Within r²SCAN+U, NiLi3F6 in C2/m is found to have a highest magnetic moment on any atom of 0.89 μB, a μ0M of 0.00 T and an energetic preference for ferromagnetism over the lowest-lying alternative ordering of -55 meV per magnetic atom.
Within PBE, PtV in P4/mmm is found to have a ρ_calc of 14.31 g/cc, an energy above the convex hull of competing phases of -55 meV per atom, a cohesive energy of 6.02 eV per atom and a total DOS at the Fermi energy of 0.66 per eV per atom.
Within GLLB-SC, MgSiO3 ilmenite (at a pressure of 12 GPa) is found to have an electron effective mass of 0.46 m_e.
MnLi2TeO6 in R-3 was studied in PBEsol, where its magnetization M equals 0.00 μB/atom.
Measurements on InCl (P213) find a volume of 29.56 Å³/atom (diffraction). Within WC, InCl in Fm-3m is found to have a mean atomic volume of 30.7 Å³ per atom.
K2LiWSb3O12 in P312 (temperature: 300) was studied in Boltzmann equation in PET-MAD, on a structure that the potential relaxed and DFT didn't, where its relative coherence contribution to the lattice thermal conductivity at room temperature (BTE, machine-learned potential) equals 8 %, its four-phonon scattering rate normalized to the total rate for heat-carrying phonons at room temperature (BTE with MLP force constants) equals 8 % and its phonon mean free path at 50% cumulative lattice thermal conductivity at room temperature (BTE, machine-learning potential) equals 14.3 nm.
KZn2O4B in R3 was studied in r²SCAN, where its magnetization M equals 0.00 μB/atom.
Within r²SCAN+D4, ordered MoTe0.5S1.5 in P3m1 is found to have a formation energy from the elements of -0.77 eV per atom.
Within PBEsol, ordered Zn0.75Cd0.25Se in Cm is found to have an aggregate shear-wave velocity VS of 2.065 km/s and an elastic Debye temperature θD of 239.7 K.
PbTlK in P4/nmm was studied in a learned potential, quasi-harmonic to first order, on a structure that the potential relaxed and DFT didn't, where its direction-averaged linear CTE at room temperature (MLIP) equals 29.9 ×10⁻⁶ K⁻¹, its Grüneisen parameter γ at room temperature (MLIP) equals 1.55, its αV KT (300 K, ML potential) equals 1.84 MPa/K, its lattice thermal expansion coefficient (1/a)(da/dT) at room temperature with an ML potential equals 29.8 ×10⁻⁶ K⁻¹, its αb (300 K, MLIP) equals 29.8 ×10⁻⁶ K⁻¹ and its αc (300 K, MLIP) equals 30.2 ×10⁻⁶ K⁻¹.
Within Boltzmann equation in r²SCAN+rVV10, Tl2Cu2HfTe4 in C222 (temperature: 300) is found to have an average lattice thermal conductivity at room temperature (r2SCAN+rVV10) of 0.32 W m⁻¹ K⁻¹.
Within a thermal average over PBEsol's bands (fitted to HSE06's, with spin-orbit coupling), rock-salt BaTe in Fm-3m (carriers: electrons) is found to have an electron conductivity mass m*c from the HSE06 band structure of 0.380 m_e.
Within PBEsol, Pd4Ca2GeSb in Pmn2_1 is found to have a ρ_calc of 7.54 g/cc and a total DOS at the Fermi energy of 0.32 per eV per atom.
Within r²SCAN, Cs2NiP2 in Cmcm is found to have a mean atomic volume of 30.1 Å³ per atom.
ordered ZnS0.5Se0.5 in P3m1 (ε_biax = -1% in the (0001) plane) was studied in HSE06@PBE, where its calculated Eg equals 2.64 eV.
Within r²SCAN+rVV10, CaHBO3 in P21 is found to have a ρ_calc of 2.62 g/cc, an energy above the convex hull of competing phases of 9 meV per atom and a cohesive energy of 5.84 eV per atom.
Within r²SCAN, Mg2BaO3 in I4/mmm is found to have a ρ_calc of 4.87 g/cc, an energy above the convex hull of competing phases of 68 meV per atom and a cohesive energy of 5.16 eV per atom.
As measured, unstrained TaKO3 (Pm-3m) has a smallest direct gap of 4.15 eV (295 K, spectroscopic ellipsometry). perovskite TaKO3 (+2.4% biaxial strain parallel to (001), zero out-of-plane strain) was studied in PBEsol, where its calculated direct band gap equals 2.587 eV.
Within PBE, Dy2CI2 in P-3m1 is found to have a formation energy from the elements of -0.98 eV per atom.
Measurements on PbCsCl3 (cubic perovskite, Pm-3m) find a density of 4.168 g/cm³ (323 K, X-ray density). Within r²SCAN+rVV10, PbCsCl3 in P2_13 is found to have a ρ_calc of 3.97 g/cc, an energy above the convex hull of competing phases of 67 meV per atom and a cohesive energy of 3.33 eV per atom.
Ni4ScZrSi4 in Cmmm was studied in PBEsol, where its compression modulus equals 172 GPa.
BaBiSb2 in P4/mmm was studied in r²SCAN+rVV10, from the optical spectrum, where its Drude plasma frequency equals 6.49 eV.
Within r²SCAN, Au2PtMn6 in Fmmm is found to have a highest magnetic moment on any atom of 3.96 μB, a μ0M of 0.00 T, an unsigned degree of spin polarisation at EF of 0.0 % and an energetic preference for ferromagnetism over the lowest-lying alternative ordering of -369 meV per magnetic atom.
Within rev-vdW-DF2, HfCo2Si2 in I4/mmm is found to have a near-Fermi-level density of states (DOS, window half-width ≈ 0.2 eV) of 0.497 states/eV per atom.
CaC2 in P3_121 was studied in HSE06, where its calculated minimum vertical gap between the valence and conduction bands equals 4.65 eV.
Within PBEsol, B4As3N in P-43m is found to have a polycrystalline longitudinal sound velocity of 8.468 km/s, an aggregate shear-wave velocity VS of 5.381 km/s and an elastic Debye temperature θD of 781.8 K.
TiNbSbO6 in P21/c was studied in an independent-particle absorption spectrum (r²SCAN, shifted to HSE06's gap), where its Δn(589 nm) equals 0.234, its 589 nm refractive index equals 2.64 and its calculated energy of the absorption threshold above the fundamental gap equals 0.15 eV.
Cd2CuLuSe4 in P3m1 was studied in r²SCAN+rVV10, where its calculated Eg equals 1.10 eV.
Within PET-OMAD-S (machine-learned potential), hcp Hf in P6_3/mmc is found to have a lowest optical phonon frequency at Γ (imaginary shown as negative) of 76.17 cm⁻¹.
Within PBEsol, Ru2LaP2 in I4/mmm is found to have a formation energy from the elements of -1.09 eV per atom.
cubic CdS in F-43m (ε_biax = +2.25% in the (110) plane) was studied in Stillinger-Weber (force field), where its energy difference ΔE with respect to the unstrained lattice equals 10.25 meV per atom and its average in-plane stress (tensile positive) equals 2.865 GPa.
Within r²SCAN, RuMo2B2 in Immm is found to have a formation energy from the elements of -0.38 eV per atom.